monoclinic TiInTlF6 in Cm / r2SCAN+U / n(Tl 6s) per atom summed over filled states 1.9 / thallium 6s band centre (filled states only, valence band top at zero) -2.89 eV / n(Tl 6p) per atom summed over filled states 0.4 / thallium 6p band centre (filled states only, valence band top at zero) -3.64 eV / n(In 5s) per atom summed over filled states 1.7 / indium 5s band centre (filled states only, valence band top at zero) -0.83 eV
hexagonal PbAuNd in P6_3/mmc / DFT (r2SCAN) / Nd 5d partial density of states at the Fermi level per eV per Nd atom 0.66 / Au 5d partial density of states at the Fermi level per eV per Au atom 0.082 / Pb 6s partial density of states at the Fermi level per eV per Pb atom 0.017 / Pb 6p partial density of states at the Fermi level per eV per Pb atom 0.19
tetragonal Ga2InZn2 in I4/mmm / DFT (r2SCAN) / Drude plasma frequency 8.56 eV / vF,rms 13.9 ×10⁵ m/s / λ × ρ0 9.68 ×10⁻¹⁶ Ω m² / lowest plasma frequency ωp 6.06 eV / max. plasma freq. 9.56 eV / electrical resistivity times electron mean free path (ρ·λ) for transport along the best axis 7.91 ×10⁻¹⁶ Ω m²
tetragonal Ti2Y2Si2C in I4/mmm / DFT (r2SCAN) / unscreened free-carrier plasma energy ħω_p 2.24 eV / lowest bare plasma energy over all polarisations 2.14 eV / lowest plasmon frequency 16.26 eV / absorptance averaged over the solar spectrum in the opaque limit 51 % / visible transmittance T_vis at a film thickness of 10 nm 24 % / width of the hyperbolic region 0.00 eV
monoclinic C16H10O6 in P2_1/c / r2SCAN+rVV10 / hole effective mass at 6 degrees from the crystallographic c direction 6.3 m0 / hole effective mass along [010] 9.1 m0 / effective mass of holes at 6° to the bc-plane normal 17 m0
Ge4Te3Se in P2/c / r2SCAN+rVV10 / calculated density 6.04 g/cc / energy relative to competing phases 60 meV/atom / atomization energy per atom 3.36 eV atom⁻¹
monoclinic Au8Ag2Nb in C2/m / DFT (r2SCAN) / real part ε1 of the complex permittivity for 633 nm light 0.04 / optical dielectric constant (imaginary part, 633 nm) 36
Fe4Ni in R-3m, (10-11) surface, 4.2 Å film / DFT (LDA) / net magnetization 2.4 μB per atom
monoclinic ordered RuAs1.5P0.5 in Pm / PET-OMAD-S (machine-learned potential) / B0 159 GPa
Ti3Te4 in R-3m / DFT (r2SCAN) (remark: doubtful: it includes the strain energy of another functional's geometry) / E_form -0.7 eV atom⁻¹
trigonal BaGeTeO6 in P312 / DFT (r2SCAN) / vib. free energy (50 K) 71 meV/atom / vib. free energy (100 K) 70 meV/atom / vib. free energy (200 K) 60 meV/atom / vib. free energy (298 K) 44 meV/atom / vib. free energy (600 K) -41 meV/atom / vib. free energy (1000 K) -208 meV/atom
rhombohedral PuY3Cs3S8 in R-3m / r2SCAN+rVV10 / electric field gradient Vzz at Cs -15.3 ×10²¹ V/m² / EFG asymmetry parameter η at the Cs site 0.45 / magnitude of the Cs quadrupole coupling constant 1.27 MHz / Cs NQR frequency ν_NQR (highest line) 0.266 MHz / electric field gradient Vzz at Y 2.76 ×10²¹ V/m² / EFG asymmetry parameter η at the Y site 0.10
pyrochlore Zr2La2O7, Mg at the La position (Mg_La), in the growth that favours it most / r2SCAN with HSE06 band edges (remark: further charges may be stable) / formation energy in the +1 charge state with the Fermi level at the valence band maximum 1.79 eV / formation energy in the 0 charge state with the Fermi level at the valence band maximum 2.49 eV / formation energy in the -1 charge state with the Fermi level at the valence band maximum 3.31 eV
rock-salt BaSe in Fm-3m, (210) surface, ending in half a plane of BaSe over BaSe / r2SCAN+rVV10 / γ_surf 0.7 J/m²
monoclinic ZrAgTeO6 in C2/c / hybrid DFT (HSE06) / computed min. direct gap 2.04 eV / computed band gap in the presence of spin-orbit coupling 1.94 eV
AgZn6Al3 in P-3m1 / DFT (r2SCAN) / L* 93 / CIELAB a* (+ red, − green) 1 / CIELAB b* 0.00 / colour coordinate C* (CIELAB) 1
orthorhombic GaFeV6 in Amm2 / DFT (r2SCAN) / net magnetization 0.0 μB per atom
cubic InY3O6 in Ia-3 / r2SCAN0 / computed E_gap 5.1 eV [expt.: Y1.5In0.5O3 (alloy, Ia-3): band gap 4.7 eV (film, UV-vis transmission)]
A15 V3Si in Pm-3n, (100) surface / DFT (r2SCAN) / γ_surf 2.5 J/m²
monoclinic Au2Cu3Ni2 in C2/m / DFT (r2SCAN) / n(Ni 3d) per atom summed over filled states 8.9 / barycentre of the filled part of the Ni 3d band referenced to the Fermi energy -1.49 eV / n(Cu 3d) per atom summed over filled states 9.8 / barycentre of the filled part of the Cu 3d band referenced to the Fermi energy -2.67 eV / n(Au 5d) per atom summed over filled states 9.7 / barycentre of the filled part of the Au 5d band referenced to the Fermi energy -5.12 eV
Ta12Ni11B10 in P-6m2 / revTPSS / mean atomic volume 12 Å³/atom
orthorhombic Rb3SbS4 in Pnma / r2SCAN+rVV10 / B0 18 GPa
orthorhombic AgYBaS3 in Cmcm, electrons / r2SCAN with spin–orbit coupling / thermopower S with 1e+18 carriers/cm³ at 900 K -610 μV/K / thermopower S with 1e+19 carriers/cm³ at 900 K -413 μV/K / thermopower S with 1e+20 carriers/cm³ at 900 K -222 μV/K / thermopower S with 1e+21 carriers/cm³ at 900 K -75 μV/K
AlAu in P-6m2, 1 + 1 superlattice / DFT (r2SCAN) / mean atomic volume 17 Å³/atom
K3AuPb4 in Pmmn / DFT (r2SCAN) / minimum gold–lead bond distance d_min 2.90 Å / minimum potassium–gold bond distance d_min 3.32 Å
monoclinic PtGe in C2/m / DFT (r2SCAN) / electronic density of states N(EF) with SO coupling 0.28 per eV per atom
Fe2P2O7 in P21/c / r2SCAN+U / conduction-band effective mass 16.00 m0
arsenopyrite (FeAsS), Se at the S position (Se_S), in the growth that favours it most / r2SCAN with HSE06 band edges / formation energy (EF = Eg/2) 0.37 eV
orthorhombic Fe3La2CaO9 in Pnma / r2SCAN+U / energy above hull (E_hull) 3 meV/atom / calculated density 5.93 g/cc
cubic Ru3Si7 in Im-3m / r2SCAN, for the best-conducting or the mean polarisation (remark: above a zero of ε1 at 1.91 eV that is too damped to count) / lowest plasmon energy for the electric field along the most conductive direction or averaged over directions 21.04 eV
monoclinic UInLiSe3 in P2_1/m / r2SCAN+rVV10 / net magnetization 0.0 μB per atom
NaTl3Ce2S6 in C2/m / r2SCAN+rVV10 / Bader partial charge averaged over Na sites 0.86 e / Bader partial charge averaged over Tl sites 0.61 e / Bader partial charge averaged over Ce sites 1.94 e / Bader partial charge averaged over S sites -1.10 e